Crystal & Symmetry & Case & experiment & Functional & Remark & Result \\
\hline
ScRa$_2$O$_3$F & No. 107 & absolute temperature 300 K & - & r²SCAN & - & 100 × F$_{cubic}$/F$_{harmonic}$ at classical thermal displacements 15; percentage contribution of four-phonon processes to the scattering of heat-carrying phonons 9; coherences' conductivity κ$_C$ as a percentage of total lattice thermal conductivity 5 \\
ordered GeTe$_{0.5}$Se$_{0.5}$ & No. 166 & - & - & r²SCAN & - & in-plane electron effective mass m*$_{ab}$ 0.12 m_0; electron effective mass m$_e$* along the c direction 0.22 m_0 \\
ZnPt$_2$ScLa & No. 119 & - & - & SevenNet-0 (machine-learned potential) & - & lowest Γ-point phonon frequency excluding acoustic modes (imaginary reported as negative) 57.19 cm^-1 \\
monoclinic barium hexahydroxocuprate(II) (Ba2Cu(OH)6) & P2_1/c, #14 & - & - & r²SCAN & - & energy above the convex hull 0.0 meV/atom; atomisation energy per atom 4.23 eV/atom; density 4.50 g/cc \\
Mo$_2$ZnO$_7$ & No. 4 & - & - & r²SCAN & signs depend on the cell's orientation & electro-optic coefficient r$_{63}$ 0.38 pm/V; electro-optic coefficient r$_{32}$ 0.21 pm/V \\
Ga$_2$Se$_5$ & No. 34 & - & - & evGW0 & - & computed band gap 2.26 eV \\
beta-dicalcium silicate & - & As$_\text{Si}$ & - & r2SCAN with HSE06 band edges & - & ZPL (h⁺ capture at q = -1) 3.37 eV; relaxation energy for hole capture in charge state -1 2.20 eV; mean phonon energy ħω for hole capture at q = -1 31 meV; lower-bound estimate of the Huang–Rhys parameter S for hole trapping in charge state -1 69.9; crossing-point barrier for nonradiative multiphonon hole capture by the center in charge state -1 0.16 eV; peak emission energy E$_{em}$ for hole capture at charge -1 (if radiative) 1.17 eV \\
CuLu$_2$B$_4$O$_{10}$ & No. 14 & - & - & r2SCAN+U & - & net magnetic moment μ 0.06 μB per atom \\
Rh$_3$Cr & - & (100) slab, around 8 angstroms thick, outermost chromium swapped out for gallium & - & PBEsol+DMFT & - & largest lasting magnetic moment of any d shell in the paramagnetic regime 1.202 Bohr magnetons; maximum instantaneous local moment of a d shell 2.384 Bohr magnetons; m*/m$_{band}$ 1.507 \\
L21 AlNbNi$_2$ & - & - & - & rev-vdW-DF2 & - & net magnetic moment μ 0.00 μB per atom \\
monoclinic lutetium metaphosphate (LuP3O9) & Cc, #9 & - & - & r2SCAN+rVV10 & - & formation energy from the elements -2.73 eV/atom \\
ZnIrMnV & No. 216 & - & - & r²SCAN & - & density 11.1 g/cc \\
baryte (barium sulfate) & - & - & volume = 14.45 Å³/atom (diffraction) & r2SCAN0 & - & atomic volume 14.3 A^3/atom \\
La$_6$GeAs$_3$P$_2$ & No. 12 & - & - & r2SCAN+rVV10 & - & imaginary dielectric function ε$_2$ (interband only) at 0.5 eV 20; imaginary dielectric function ε$_2$ (interband only) at 0.75 eV 15; imaginary dielectric function ε$_2$ (interband only) at 1 eV 9.7; imaginary dielectric function ε$_2$ (interband only) at 1.25 eV 9.2; imaginary dielectric function ε$_2$ (interband only) at 1.5 eV 8.8; imaginary dielectric function ε$_2$ (interband only) at 2 eV 7.5 \\
amorphous Fe-P-B-Ta alloy (24 at.% P, 10 at.% B and 6 at.% Ta, balance Fe) & - & - & - & r²SCAN & a learned potential made the glass & density 7.612 g/cc; energy of formation ΔE$_f$ -0.157 eV/atom \\
Bi3SbS6 & P21/m & - & - & r2SCAN+rVV10 & - & average vibrational frequency of the bismuth atoms 75 cm^-1; average vibrational frequency of the antimony atoms 94 cm^-1; average vibrational frequency of the sulfur atoms 202 cm^-1 \\